Computed values

PBE predicts that FePd2PtNi4 (P4mm) (+0.75% uniaxial strain along [001]) has a cell volume per atom of 13 Å3/atom. PET-OMat-S (machine-learned potential) gives BeHgS2 (R3m) (+1.2% uniaxial strain along [0001]) a cell volume per atom of 20 Å3/atom. r2SCAN+rVV10 predicts that rhombohedral AsSZr2 (R-3m) has a cell volume per atom of 19 Å3/atom. r2SCAN+rVV10 predicts that trigonal Br6LiRb2Rh (P-3m1) has a cell volume per atom of 29 Å3/atom. r2SCAN predicts that monoclinic F11MgNaZr2 (Cm) has a cell volume per atom of 14 Å3/atom. r2SCAN predicts that tetragonal CoN2OSr3 (P4/mmm) has a cell volume per atom of 18 Å3/atom. r2SCAN+rVV10 predicts that monoclinic HgNiS2 (C2/m) has a cell volume per atom of 19 Å3/atom. HSE06 predicts that monoclinic KN3Si2 (Cc) has a cell volume per atom of 11 Å3/atom. HSE06 predicts that rhombohedral KO8S2Y (R32) has a cell volume per atom of 16 Å3/atom. r2SCAN+rVV10 predicts that trigonal CrO8Se2Tl (P-3) has a cell volume per atom of 14 Å3/atom. PBEsol predicts that B1 ClLi has a cell volume per atom of 16 Å3/atom. In the lab, it shows a volume of 17.00 Å³/atom (diffraction). r2SCAN gives NaLiAs2 (P21/c) a cell volume per atom of 22 Å3/atom.